Calculated properties

formula; space group; case; method; remark; result; measured
orthorhombic Ca1 Sr1 Zn3; Cmcm; -; r2SCAN; -; "states at the Fermi level per eV per atom of its element (Sr 4d) 0.95; states at the Fermi level per eV per atom of its element (Ca 3d) 0.76; states at the Fermi level per eV per atom of its element (Zn 3d) 0.006"; -
monoclinic F5 K1 Sn1; C2/c; -; r2SCAN; -; "computed least direct gap 5.77 eV; computed band gap with spin-orbit coupling 5.77 eV"; -
WC-type VN; P-6m2; -; r2SCAN; -; mean interband ε2 from 800 to 2500 nm 12; -
orthorhombic Mg2 N3 Nb1; Amm2; -; r2SCAN; -; bulk modulus 78 GPa; -
NiSi2 (111)/monoclinic HfO2 (10-1); -; -; r2SCAN+rVV10; this method failed a lab check: work of separation; work of separation 1.34 J/m²; -
LaAg3Ti4O12; Im-3; -; r2SCAN; -; "highest NQR line (Ti) 2.18 MHz; field gradient Vzz (O) 2.91 ×10²¹ V/m²; field gradient's asymmetry (O) 0.91; quadrupole coupling size (O) 1.80 MHz; highest NQR line (O) 0.483 MHz"; -
monoclinic Co2 O7 P2; P21/c; -; r2SCAN+U; -; formation energy -2.13 eV per atom; -
tetragonal ordered Zr0.75Ti0.25O2; I-42m; Nb_Ti center; r2SCAN with HSE06 band edges; further charges may be stable; zero phonon line (hole capture at charge 0) 4.15 eV; -
monoclinic As1 Cu1 O4 Tl2; P21; -; r2SCAN; -; "energy above hull 29 meV/atom; cohesive energy 3.85 eV/atom; density 7.18 g/cm³; formation energy with spin-orbit coupling -1.025 eV/atom"; -
cubic ZrO2; Fm-3m; -; PET-OMAD-S (machine-learned potential); -; volume 10.8 Å³ per atom; volume = 11.34 Å³/atom (diffraction)
monoclinic Cu2 S2 Se2 Si1 Zn1; C2; (110) surface, terminated by half a layer of Se over Cu and, on the other side, terminated by half a layer of Se over Zn; r2SCAN; -; "mean surface energy 0.62 J/m²; filled surface states above valence top 0.18 eV; empty surface states below conduction bottom 0.63 eV; mean tensile surface stress averaged over directions -0.1 N/m"; -
SrSe2O5; P-1; -; r2SCAN; -; highest polar longitudinal frequency 908 cm-1; -
BaAu2SnGe; P4/nmm; -; r2SCAN; -; "colour CIELAB (L*) 78; colour CIELAB (a*) -2; colour CIELAB (b*) 8; colour CIELAB (C*) 8"; -
tetragonal Au3 Mn1; I4/mmm; -; MS-B86bl; not the ground state; "density of states within about 0.2 eV of the Fermi level 0.379 states/eV per atom; spin polarisation near the Fermi level -18.23 %; largest spin moment on one atom 4.230 μB"; -
monoclinic Al1 F5 Sr1; P21/c; O_F center, 4e (0.37, 0.01, 0.78); HSE06; -; "transition level above valence band (+1/0) 1.63 eV; transition level below conduction band (+1/0) 8.19 eV; transition level above valence band (0/-1) 4.23 eV; transition level below conduction band (0/-1) 5.58 eV"; -
rhombohedral N8 Sc3 Ta1 Zr4; R-3m; -; r2SCAN; -; "absorption of a small sphere in water (400 to 700 nm) 55 μm²/μm³; absorption of a small sphere in water (700 to 1350 nm) 1.4 μm²/μm³"; -